First-principles data

- RbNaS [P4/nmm, #129]: r2SCAN+rVV10 rigidity modulus 13.1 GPa, Young's modulus of elasticity 33.7 GPa, Poisson ratio (ν) 0.29, volumetric mass density 2.86 g/cm^3, inverse volume compressibility 26.3 GPa, universal anisotropy 0.46
- CaLaNiIr [Amm2, #38]: DFT (r2SCAN) rigidity modulus 25.5 GPa, Young's modulus of elasticity 66.2 GPa, Poisson ratio (ν) 0.30, volumetric mass density 7.75 g/cm^3, inverse volume compressibility 54.3 GPa, universal anisotropy 0.35
- Ca3MgS4 [P4/mmm]: DFT (r2SCAN) rigidity modulus 44.7 GPa, Young's modulus of elasticity 109 GPa, Poisson ratio (ν) 0.22, volumetric mass density 2.59 g/cm^3, inverse volume compressibility 64.1 GPa, universal anisotropy 0.15
- CaPd4Bi2 [P42/mnm]: DFT (r2SCAN) rigidity modulus 22.9 GPa, Young's modulus of elasticity 63.5 GPa, Poisson ratio (ν) 0.39, volumetric mass density 10.1 g/cm^3, inverse volume compressibility 92.5 GPa, universal anisotropy 2.0
- Ti₂MoFe₆ [I4₁/amd, #141]: DFT (r2SCAN) rigidity modulus 97 GPa, Young's modulus of elasticity 242 GPa
- BeBON [R3m, #160]: DFT (r2SCAN) rigidity modulus 253 GPa, Young's modulus of elasticity 592 GPa
- Mg5Al2Sn [I4/mcm]: DFT (r2SCAN) rigidity modulus 9.7 GPa, Young's modulus of elasticity 27.1 GPa, Poisson ratio (ν) 0.40, volumetric mass density 2.78 g/cm^3, inverse volume compressibility 44.0 GPa, universal anisotropy 1.0
- Sc₄OsCl₄ [C2/c, #15]: DFT (r2SCAN) rigidity modulus 30.3 GPa, Young's modulus of elasticity 76.5 GPa, Poisson ratio (ν) 0.26, volumetric mass density 4.30 g/cm^3, inverse volume compressibility 52.9 GPa, universal anisotropy 0.78
- HfTe [I4₁md, #109]: DFT (r2SCAN) rigidity modulus 56 GPa, Young's modulus of elasticity 144 GPa
- full-Heusler ScAu₂Al: DFT (r2SCAN) rigidity modulus 23 GPa, Young's modulus of elasticity 66 GPa
- AgSnF6 [P-1]: DFT (r2SCAN) rigidity modulus 13.9 GPa, Young's modulus of elasticity 34.8 GPa, Poisson ratio (ν) 0.25, volumetric mass density 4.86 g/cm^3, inverse volume compressibility 20.0 GPa, universal anisotropy 6.3
- Sr₂PdCuSb₂ [P-6m2, #187]: r2SCAN+rVV10 rigidity modulus 31.5 GPa, Young's modulus of elasticity 80.3 GPa, Poisson ratio (ν) 0.27, volumetric mass density 6.17 g/cm^3, inverse volume compressibility 55.7 GPa, universal anisotropy 0.31
- Tutton's salt Tl₂Fe(SO₄)₂·6H₂O: r2SCAN+U rigidity modulus 8.7 GPa, Young's modulus of elasticity 23.6 GPa, Poisson ratio (ν) 0.36, volumetric mass density 3.72 g/cm^3, inverse volume compressibility 26.9 GPa, universal anisotropy 0.87
- Bi2NiInO6 [Pc]: r2SCAN+U rigidity modulus 59.0 GPa, Young's modulus of elasticity 154 GPa, Poisson ratio (ν) 0.31, volumetric mass density 8.92 g/cm^3, inverse volume compressibility 135 GPa, universal anisotropy 0.12
- Ti₃Se [Cmcm, #63]: DFT (r2SCAN) rigidity modulus 68.7 GPa, Young's modulus of elasticity 176 GPa, Poisson ratio (ν) 0.28, volumetric mass density 5.67 g/cm^3, inverse volume compressibility 135 GPa, universal anisotropy 0.19
- Mg2TiO4 [Pbam]: DFT (r2SCAN) rigidity modulus 104 GPa, Young's modulus of elasticity 257 GPa, Poisson ratio (ν) 0.23, volumetric mass density 3.74 g/cm^3, inverse volume compressibility 159 GPa, universal anisotropy 0.53; vs lab value: Mg2TiO4 (alloy, Fd-3m): bulk modulus = 175 GPa (synchrotron XRD in diamond-anvil cell to 14.9 GPa); Mg2TiO4 (spinel, Fd-3m): density = 3.53 g/cm³ (X-ray density)
- disodium thiosulfate (Na₂S₂O₃) [P2₁/c, #14]: DFT (r2SCAN) rigidity modulus 15.6 GPa, Young's modulus of elasticity 39.9 GPa, Poisson ratio (ν) 0.28, volumetric mass density 2.41 g/cm^3, inverse volume compressibility 29.6 GPa, universal anisotropy 0.25; vs lab value: density = 2.345 g/cm³
- FeNiAs [Pm]: DFT (r2SCAN) rigidity modulus 52.4 GPa, Young's modulus of elasticity 140 GPa, Poisson ratio (ν) 0.33, volumetric mass density 8.16 g/cm^3, inverse volume compressibility 140 GPa, universal anisotropy 0.15
- ScZr₂Fe [Immm, #71]: DFT (r2SCAN) rigidity modulus 50.3 GPa, Young's modulus of elasticity 127 GPa, Poisson ratio (ν) 0.26, volumetric mass density 5.91 g/cm^3, inverse volume compressibility 89.7 GPa, universal anisotropy 0.11
- orthorhombic silicon phosphide [Cmc2₁, #36]: r2SCAN+rVV10 rigidity modulus 25 GPa, Young's modulus of elasticity 61 GPa
- K2LiMnH6 [Fm-3m]: DFT (r2SCAN) rigidity modulus 21 GPa, Young's modulus of elasticity 51 GPa
- Mg₂AuBi [P4/mmm, #123]: DFT (r2SCAN) rigidity modulus 11.9 GPa, Young's modulus of elasticity 33.6 GPa, Poisson ratio (ν) 0.41, volumetric mass density 8.56 g/cm^3, inverse volume compressibility 59.2 GPa, universal anisotropy 2.2
- Cu₂MgF₈ [P2₁/c, #14]: DFT (r2SCAN) rigidity modulus 22.1 GPa, Young's modulus of elasticity 56.3 GPa, Poisson ratio (ν) 0.27, volumetric mass density 3.85 g/cm^3, inverse volume compressibility 37.9 GPa, universal anisotropy 2.1
- MgTiRhAl [F-43m]: DFT (r2SCAN) rigidity modulus 67.4 GPa, Young's modulus of elasticity 174 GPa, Poisson ratio (ν) 0.29, volumetric mass density 5.56 g/cm^3, inverse volume compressibility 141 GPa, universal anisotropy 1.7
- Li3Mg2Cu3Ge2Si [Imm2]: r2SCAN+rVV10 rigidity modulus 46 GPa, Young's modulus of elasticity 114 GPa
- Cd₃Te₂Se [Cc, #9]: r2SCAN+rVV10 rigidity modulus 14 GPa, Young's modulus of elasticity 38 GPa
- rutile-type ferrous fluoride: DFT (r2SCAN) rigidity modulus 35 GPa, Young's modulus of elasticity 95 GPa
- Hf₂TeSe₃ [P-3m1, #164]: r2SCAN+rVV10 rigidity modulus 22.8 GPa, Young's modulus of elasticity 55.3 GPa, Poisson ratio (ν) 0.21, volumetric mass density 7.43 g/cm^3, inverse volume compressibility 26.1 GPa, universal anisotropy 3.5
- Mg₂CdSeS₂ [Cmc2₁, #36]: r2SCAN+rVV10 rigidity modulus 18 GPa, Young's modulus of elasticity 48 GPa
- K₂Fe₂O(BO₃)₂ [P321, #150]: r2SCAN+U+rVV10 rigidity modulus 17 GPa, Young's modulus of elasticity 47 GPa
- Ni₂IrCu₂Zn₂ [C2/m, #12]: DFT (r2SCAN) rigidity modulus 63.7 GPa, Young's modulus of elasticity 171 GPa, Poisson ratio (ν) 0.35, volumetric mass density 11.1 g/cm^3, inverse volume compressibility 185 GPa, universal anisotropy 1.8
- Sc2Au3 [I4/mmm]: DFT (r2SCAN) rigidity modulus 43.7 GPa, Young's modulus of elasticity 117 GPa, Poisson ratio (ν) 0.34, volumetric mass density 12 g/cm^3, inverse volume compressibility 122 GPa, universal anisotropy 1.1